Computed values

Crystal & Symmetry & Case & Functional & Remark & Result & experiment \\
\hline
scheelite-type ZrSiO$_4$ & - & Al$_{\mathrm{Zr}}$ & DD-RSH-CAM & - & (+/0) CTL above the VBM 1.64 eV; (+/0) CTL below the CBM 5.67 eV; (0/-) CTL above the VBM 2.02 eV; (0/-) CTL below the CBM 5.29 eV & - \\
Au$_2$(SeO$_3$)$_2$(SeO$_4$) & Cmc2$_1$ & - & DFT (r2SCAN) & - & NLO coefficient d$_{powder}$ 2.72 pm/V; maximum SHG coefficient d for parallel pump and harmonic polarizations 3.44 pm/V; Miller's ratio 0.072 pm/V & - \\
SrLaAuO$_3$ & Cmcm & negative charge carriers (e⁻) & HSE06 + SOC & - & peak τ-scaled power factor σS²/τ at room temperature 12 ×10¹⁰ W/(m K² s); peak τ-scaled power factor σS²/τ at 600 K 23 ×10¹⁰ W/(m K² s); peak τ-scaled power factor σS²/τ at 900 K 33 ×10¹⁰ W/(m K² s) & - \\
C$_{20}$H$_{16}$Br$_4$InS$_8$Se$_8$ & P$\bar{1}$ & under an applied pressure of 2 GPa & sX-LDA & - & computed band gap E$_g$ 0.00 eV & - \\
W2GeSi3 & P4mm & - & LDA (VWN) & - & electronic density of states near the Fermi level (within about 0.2 eV) 0.117 states/eV per atom & - \\
NbCl$_4$F & P$\bar{1}$ & - & r2SCAN+rVV10 & - & electron effective mass m$_n$* (density of states) 7.9 mₑ; effective conduction band density of states (300 K) 5.6e+20 per cm³; E$_{CB2}$ − E$_{CB1}$ 0.05 eV; m$_h$* 9.9 mₑ; density of states effective mass of holes 13 mₑ; N$_v$ at room temperature 1.1e+21 per cm³ & - \\
wurtzite-stannite Cu$_2$CdGeS$_4$ & Pmn2$_1$ & F$_{\mathrm{S}}$, 2a position (0, 0.35, 0.9), optimal growth conditions for forming this defect & r2SCAN with HSE06 band edges & - & defect formation energy of the +1 charge state for E$_F$ at the valence band edge 0.38 eV; defect formation energy of the -1 charge state for E$_F$ at the valence band edge 2.51 eV & - \\
Ba$_2$CaB$_2$S$_6$ & C2/m & - & DFT (r2SCAN) & - & energy above the convex hull 31 meV/atom; cohesive energy 4.92 eV/atom; crystal density 3.30 g cm⁻³ & - \\
CaFe$_2$O$_4$ & Cmcm & absolute temperature 300 K & r2SCAN+U & - & 100 × F$_{cubic}$/F$_{harmonic}$ at classical thermal displacements 15; Γ$_{4ph}$ as a percentage of Γ$_{total}$ for heat-carrying phonons 9; percentage contribution of tunneling to thermal conductivity 10 & - \\
WNi$_4$Ru & F$\bar{4}$3m & - & DFT (r2SCAN) & - & imaginary part of the interband dielectric function at 3 eV 23; imaginary part of the interband dielectric function at 5 eV 7.0 & - \\
In$_3$Ni$_2$ & Immm & - & r2SCAN+rVV10 & - & ΔE$_f$ 0.03 eV/atom & In3Ni2 (P-3m1): formation enthalpy -104 kJ/mol (at 298 K) \\
Zr$_3$W$_2$AlC$_2$ & P3m1 & - & DFT-PBEsol & - & ΔE$_f$ -0.26 eV/atom & - \\
Na$_3$SiS$_3$ & P2$_1$/c & - & DFT (r2SCAN) & - & NN Si–S separation 2.13 Å; NN Na–S separation 2.75 Å & - \\
FrAcPo$_2$ & R$\bar{3}$m & - & r2SCAN shifted to the HSE06 gap + SOC & - & computed onset energy in excess of the band gap E$_g$ 0.18 eV; E$_{onset}$ (direct absorption, α = 10/μm) 2.06 eV; direct optical absorption coefficient α at λ = 589 nm 11 per μm; photovoltaic efficiency limit of a 0.5 μm film from direct optical transitions 26.1 % & - \\
Sc3Zr2Si3 & P63/mcm & - & DFT (r2SCAN) & - & ΔE$_f$ -0.79 eV/atom & - \\
Fe$_4$Sb$_3$ & C2/m & - & DFT (r2SCAN) & - & PDOS(E$_F$) of iron 3d orbitals per eV per atom of Fe 0.48; PDOS(E$_F$) of antimony 5s orbitals per eV per atom of Sb 0.035; PDOS(E$_F$) of antimony 5p orbitals per eV per atom of Sb 0.30 & - \\
Nb$_2$VTe$_4$ & C2/m & - & hybrid DFT (HSE06) & - & computed band gap E$_g$ 0.00 eV & - \\
cubic Mg$_2$Ge & - & negative charge carriers (e⁻) & r2SCAN + SOC & The undoped crystal's own electrons and holes change the coefficient by 10 μV/K or more up to 10¹⁹ per cm³ at 600 K and up to 10¹⁹ at 900 K, and the second set's often at heavier doping and lower temperature too. Those values hang on the gap, and on giving electrons and holes the same relaxation time. r2SCAN usually makes a gap too narrow. HSE06 gives these bands a gap of 0.44 eV & maximum PF/τ at room temperature with a Seebeck coefficient of at least 100 μV/K in magnitude 6.9 ×10¹⁰ W/(m K² s); maximum PF/τ at 600 K with a Seebeck coefficient of at least 100 μV/K in magnitude 23 ×10¹⁰ W/(m K² s); maximum PF/τ at 900 K with a Seebeck coefficient of at least 100 μV/K in magnitude 61 ×10¹⁰ W/(m K² s) & - \\
Ba$_3$W$_2$O$_9$ & R$\bar{3}$c & vanadium substitutional on W & DD-RSH-CAM & further charges may be stable & (+/0) CTL above the VBM 2.23 eV; (+/0) CTL below the CBM 4.23 eV; (0/-) CTL above the VBM 2.41 eV; (0/-) CTL below the CBM 4.05 eV; (-/2-) CTL above the VBM 4.04 eV & - \\
DySI & Pmmn & holes & r2SCAN + SOC & - & thermoelectric power at room temperature and a carrier density of 1e+18 cm⁻³ 556 uV/K; thermoelectric power at room temperature and a carrier density of 1e+19 cm⁻³ 363 uV/K; thermoelectric power at room temperature and a carrier density of 1e+20 cm⁻³ 191 uV/K; thermoelectric power at room temperature and a carrier density of 1e+21 cm⁻³ 55 uV/K & - \\
BiCdSbO6 & P312 & - & hybrid DFT (HSE06) & - & computed minimum direct band gap 2.70 eV; computed electronic band gap E$_g$ with SOC included 2.38 eV; crystal density 7.37 g cm⁻³; signed distance to the hull of all other phases (positive above) 76 meV/atom & - \\
YB$_4$ & P4/mbm & - & DFT (r2SCAN) & - & bulk modulus B 184 GPa & bulk modulus 185 GPa (powder, high-pressure X-ray diffraction) \\
K3Tl2AcO6 & C2/m & - & DFT (r2SCAN) & - & electron effective mass 0.38 mₑ & - \\
Fe$_{12}$CoGe$_3$ & Pm$\bar{3}$m & - & DFT (r2SCAN) & - & one-dimensional r.m.s. amplitude of vibration of iron atoms at 298 K 0.082 Å; one-dimensional r.m.s. amplitude of vibration of cobalt atoms at 298 K 0.082 Å; one-dimensional r.m.s. amplitude of vibration of germanium atoms at 298 K 0.094 Å & - \\
Ti2SbP & P63/mmc & - & PBEsol+DMFT at 600 K with a fixed double counting, paramagnetic & - & PM-state E$_{gap}$ (DMFT) 0.0 eV; mass renormalisation factor within DMFT 1.20; linear specific-heat coefficient γ (DMFT, per f.u.) 3.8 mJ/(mol K²); largest DMFT instantaneous on-site magnetic moment (z component) 1.63 μB; max. long-lived local moment m$_z$ (DMFT, PM phase) 0.10 μB & - \\
Zr$_2$ZnAl$_3$ & P6$_3$/mmc & - & DFT (r2SCAN) & - & color coordinate L* 78; a* coordinate in CIELAB color space 0.00; color parameter b* 2; C*$_{ab}$ 2 & - \\
CaRuIrP$_2$ & I$\bar{4}$m2 & - & DFT (r2SCAN) & - & NN Ir–P separation 2.35 Å; NN Ru–P separation 2.35 Å; NN Ca–P separation 3.10 Å & - \\
BiZn$_2$VO$_6$ & P$\bar{1}$ & Va$_{\mathrm{Bi}}^{0}$, bismuth-rich environment & DFT (r2SCAN) & - & energy of formation with atoms fixed at their unrelaxed positions 8.35 eV; change in total magnetization 1 μB & - \\
tetragonal Mo$_5$Si$_3$ (100)/tetragonal Zr$_9$S$_2$ (001) junction & - & - & r2SCAN+rVV10 & - & interfacial work of separation 4.13 J m⁻²; shortest nearest-neighbor distance across the interface 2.62 Å; Φ(film) − Φ(substrate) 0.540 eV & - \\
Al4TaV3B2O16 & P2/m & - & hybrid DFT (HSE06) & - & computed band gap E$_g$ 2.76 eV & - \\
hexagonal YSi$_2$ (11$\bar{2}$0) deposited on rhombohedral Al$_2$O$_3$ (0001) & - & - & r2SCAN+rVV10 with HSE06 band edges & this method failed a lab check: a barrier's change between two metals on one substrate & Schottky barrier height for electrons 4.34 eV; Schottky barrier height for holes 3.86 eV & - \\
cubic Nb (110) deposited on rhombohedral ZnPtF$_6$ (01$\bar{1}$2) & - & - & r2SCAN+rVV10 with HSE06 band edges & this method failed a lab check: a barrier's change between two metals on one substrate & Schottky barrier height for electrons 0.886 eV; Schottky barrier height for holes 3.38 eV & - \\